Ge2SiC (No. 160), Al incorporated on the Si sublattice (AlSi), 1 out of 7
functional: LDA
ΔE_sub: 0.4 eV

Ba3PdS5 (No. 193)
functional: r2SCAN+rVV10
net magnetization: 0.1 μB/atom

VMo3N4 (No. 187)
functional: r2SCAN
density of states within about 0.2 eV of the Fermi energy: 0.473 states/eV per atom
polycrystalline shear modulus in the Voigt-Reuss-Hill approximation: 206.9 GPa
Hill-averaged Young's modulus: 522.2 GPa
c11: 653.9 GPa
c12: 177.4 GPa
c13: 211.5 GPa

MgMn3C4 (P-43m)
functional: r2SCAN
density: 4.27 g/cm3
formation energy ΔE_cp relative to the most competing phases: 559 meV per atom
cohesive energy of the solid: 4.72 eV atom⁻¹
total DOS at the Fermi energy: 0.33 per eV per atom

Ti4GaC3 (No. 166)
functional: PBEsol
bulk resistivity at room temperature: 17 μΩ-cm

TiNb2CN2 (No. 187)
functional: PBE
density of states within about 0.2 eV of the Fermi energy: 0.703 states/eV per atom

PdSe (No. 131)
functional: PBEsol
softest optical mode frequency at q = 0 (negative if unstable): 87.86 cm^-1

2H-CdI2
functional: DD-r2SCANH with spin-orbit coupling
calculated band gap: 3.7 eV
experiment: band gap = 3.48 eV (an indirect gap, at 77 K, by optical absorption, on a single crystal)

SrCaTi2O6 (No. 146), nonmagnetic calculation
functional: r2SCAN+rVV10
density: 4.59 g/cm3
cohesive energy of the solid: 6.61 eV atom⁻¹

LaScSe3 (No. 62)
functional: r2SCAN+rVV10
net magnetization: 0.0 μB/atom

CoNi3Zn2P2 (Pm)
functional: r2SCAN
net magnetization: 0.1 μB/atom

Na3YBr6 (No. 14)
functional: r2SCAN+rVV10
density: 3.69 g/cm3
formation energy ΔE_cp relative to the most competing phases: 7 meV per atom
cohesive energy of the solid: 3.59 eV atom⁻¹

BeAlF5 (No. 150)
functional: r2SCAN+rVV10
formation enthalpy: -3.7 eV atom⁻¹

Ga2ScInO6 (No. 146), (0001) in-plane biaxial strain of -3%
functional: PBEsol
E(ε) − E(0): 24.53 meV per atom
mean biaxial stress (tension positive): -12.38 GPa

CoMn2O6 (No. 136)
functional: r2SCAN+U
spontaneous magnetization: 0.00 T

LaVGe3 (No. 194)
functional: r2SCAN+rVV10
largest principal plasma frequency: 0.78 eV
ratio of the highest to the intermediate plasma energy ħω_p: 1.0